Calculated properties

| compound | space group | case | measured | theory | remark | result |
|---|---|---|---|---|---|---|
| HfO2: monoclinic HfO2 with 2 Ti and 2 H added, and 2 Hf removed, structure 10733d | - | - | - | r²SCAN | - | energy from the start -1.63 eV |
| Cs₄Cd₂I₃Br₅ | P1 | - | - | r²SCAN+rVV10 | - | volume 43.1 Å³/atom |
| Li₆Ti₂B₆F₅ | R3̄m | - | - | PBE | - | density 2.93 g/cm³; energy above competing phases 59 meV/atom; cohesive energy 5.21 eV/atom; states at Fermi level 0.13 per eV per atom |
| Y2InN3 | P-3m1 | - | - | PBE+D3(BJ)-ATM | - | static permittivity 43.3 |
| 2H-silicon | - | - | Si (Fd-3m): thermal conductivity = 150 W/(m K) (bulk); Si (diamond cubic, Fd-3m): thermal conductivity = 150 W/(m K) (300 K); Si (diamond, Fd-3m): thermal conductivity = 148 W/(m K) | PET-MAD-S 1.6 (machine-learned potential) | - | lowest optical phonon at the zone centre (negative if imaginary) 119.6 cm⁻¹; mean lattice thermal conductivity at 300 K 130.5 W/(m K); lattice thermal conductivity across the c axis at 300 K 130.6 W/(m K); lattice thermal conductivity along the c axis at 300 K 130.1 W/(m K); mean lattice thermal conductivity at 300 K with a single isotope of each element 140.0 W/(m K) |
| InI (indium(I) iodide) | - | 2D form | - | PBEsol | - | ionization energy 4.94 eV |
| tetragonal diplatinum silicide | - | +1.12% shear deformation between [100] and [001] | - | PBEsol | without LO-TO splitting | top optical phonon 344 cm-1 |
| α-GeSe | Pnma | sheet, 4 layers | - | rev-vdW-DF2 | doubtful | cleavage energy 0.45 J/m2 |
| ZnInIO₆ | P312 | (0001) surface plane, atoms: as cut | - | r²SCAN+rVV10 | - | surface semilocal ionisation energy 6.33 eV; surface semilocal electron affinity 5.19 eV |
| CoNbO₄ | C2/m | - | volume = 11.76 Å³/atom (diffraction) | r²SCAN+U | - | volume 11.8 Å³/atom |
| LaRhBi | F4̄3m | - | - | r²SCAN+rVV10 | - | density 9.42 g/cm³; cohesive energy 5.01 eV/atom; states at Fermi level 1.847 per eV per atom |
| zinc-blende ZnS | - | -3% isotropic strain within the (001) plane | - | PBEsol | doubtful | strain normal to the (001) plane 3.599 % |
| CsAu (cesium auride) | Pm3̄m | +0.8% isotropic strain within the (110) plane | unstrained CsAu (Pm-3m): optical gap = 2.6 eV (optical absorption) | AM05 | - | calculated band gap 0.80 eV |
| Pb2HgO2I2 | C2/m | - | - | r²SCAN+rVV10 | - | energy of formation -0.91 eV/atom |
| Mg2Ga3AlN4 | P3m1 | - | - | a calculation of effective masses (r²SCAN on HSE06's structure, without spin-orbit coupling) | - | hole mass in the lightest direction 0.21 mₑ; hole mass in the heaviest direction 7.84 mₑ; holes' distance to the next band at their edge 0.37 eV; electrons' least distance to the next band, among the states near their edge 0.67 eV; holes' least distance to the next band, among the states near their edge 0.27 eV |
| CaO (quicklime) | P6₃/mmc | - | - | the Bethe-Salpeter equation (on r²SCAN's bands) | - | binding energy of the lowest singlet exciton by the Bethe-Salpeter equation 0.737 eV; height of the first bright exciton above the lowest singlet 144 meV; separation of the lowest singlet from the first that isn't dark 144 meV; total oscillator strength of the first bright exciton 1.76 per nm³; best-polarised oscillator strength of the first bright exciton 5.3 per nm³; height of the lowest singlet exciton above the lowest triplet 40.0 meV |